| Crystal | Space group | Case | measured | Theory | Remark | Result |
|---|---|---|---|---|---|---|
| CuI | P4/nmm | - | CuI (F-43m): volume 29.08 Å³/atom (diffraction) | r2SCAN+D4 | - | volume 27 Å³/atom |
| Na3CuMn2S4 | #121 | - | - | DFT-PBE | - | largest atomic moment 3.97 μB; magnetisation 0.00 T; lead of parallel spins over the best other order -139 meV per magnetic atom |
| K2SnSe3 | #14 | - | - | r2SCAN+rVV10 | - | formation energy -1.0 eV/atom |
| Cs2LuCrS4 | #166 | - | - | r2SCAN+rVV10 | the magnetic order is undecided | magnetic moment 0.4 μB/atom |
| fluorite-type platinum dialuminide | #225 | in the PtGa2 lattice | - | DFT-r2SCAN | - | density of states within about 0.2 eV of the Fermi level 0.377 states/eV per atom; mean Fermi velocity 10.38 10⁵ m/s; Drude plasma energy (mean over directions) 8.088 eV; resistivity times mean free path, ρλ (mean over directions) 8.316 10⁻¹⁶ Ω m² |
| SmPaP2 | #166 | - | - | DFT-PBEsol | - | mean linear thermal expansion at 300 K in the full quasi-harmonic approximation by PBEsol 7.4 10⁻⁶/K; share of the other modes' expansion at 300 K that stiffening modes cancel, by PBEsol 0.0 %; absolute value of the mean linear thermal expansion at 300 K by PBEsol 7.2 10⁻⁶/K |
| NbTa2VC4 | P4/mmm | - | - | DFT-PBE | - | formation energy -0.6 eV/atom |
| LaNiSnH2 | #194 | - | - | DFT-r2SCAN | - | highest vibration at Γ, without the longitudinal shift 1485 cm⁻¹; lowest optical vibration 89 cm⁻¹; frequency of H in step with its own copies 985 cm⁻¹ |
| calcium fluoride | #225 | external pressure of 4 GPa | - | DFT-r2SCAN | - | hole mass (harmonic mean over directions) 1.910 m_e |
| ZnBe3ReN5 | #9 | - | - | DFT-r2SCAN | - | computed least direct gap 1.45 eV |
| GaN containing the Li–O defect complex | - | - | - | VASP (PBE+U) | - | level above the valence edge 0.8984 eV; barrier to hole capture 0.0778 eV; log10 of the hole capture coefficient -5.42 cm³/s; radiative electron capture coefficient 0.190 10⁻¹³ cm³/s |
| K2MgCrF6 | #139 | - | - | r2SCAN+U | - | density 3.27 g/cm³; energy above competing phases 29 meV/atom |
| Zr5Os3C | #129 | - | - | DFT-r2SCAN | - | density 11.14 g/cm³; cohesive energy 7.35 eV/atom; states at Fermi level 0.44 per eV per atom |
| CaSnF6 | #148 | - | - | DFT-PBE | - | volume 19 Å³/atom |
| KGeIF2 | P21/m | - | - | DFT-r2SCAN | - | density 3.31 g/cm³; energy above competing phases 62 meV/atom; cohesive energy 3.58 eV/atom |
| bcc Ta | - | - | - | DFT-PBE | - | mean surface energy 2.42 J/m²; spread of the work function 429 meV; mean surface stress 2.25 N/m |
| Ba3AsI3 perovskite | - | - | - | r2SCAN+rVV10 | - | volume 46 Å³/atom |
| calcium superoxide | #136 | - | - | DFT-r2SCAN | - | volume 15 Å³/atom |
| defect chalcopyrite mercury gallium telluride | #82 | - | - | DFT-PBE | - | hole mass (harmonic mean over directions) 0.158 m_e |
| fluorite-type CoSi2 | Fm-3m | at 10 GPa | - | MACE-MPA-0 (machine-learned potential) | without LO-TO splitting | highest zone-center phonon 345 cm-1 |
| magnesium manganite | #36 | - | - | DFT-PBE | - | computed smallest direct gap 0.405 eV |
| Li3Ge4Cl11 | #2 | start: r²SCAN | - | G0W0 from r2SCAN | - | least direct gap by G0W0 from r2SCAN 4.52 eV; excess of the least direct gap over the band gap by G0W0 from r2SCAN 0.02 eV |
| Li2PdH4 | I4/mmm | - | - | Boltzmann transport with scattering in proportion to the density of states (r2SCAN's bands fitted to HSE06's, with spin-orbit coupling) | - | Seebeck coefficient with 10²¹ holes per cm³ at 600 K, with scattering in proportion to the density of states 118 μV/K |
| lanthanum oxytelluride | #139 | in the Dy2O2Te lattice | - | MS2 | - | computed band gap 2.2 eV |